Simulation summary

DFT (PBE) run on Ti3MnN (space group Pm-3m) finished: largest atomic moment = 3.05 μB, magnetisation = 0.40 T, size of the spin polarisation at Fermi level = 30 %, lead of parallel spins over the best other order = 64 meV per magnetic atom
optB88-vdW run on AgCuTi (space group P3m1) finished: volume = 15.6 Å³ per atom
r2SCAN meta-GGA run on SrHf(BO3)2 (space group R-3c) finished: volume = 12.2 Å³ per atom
r2SCAN meta-GGA run on pyrite-type MnTe₂ finished: volume = 28.0 Å³ per atom; vs experimental value: volume = 27.89 Å³/atom (diffraction)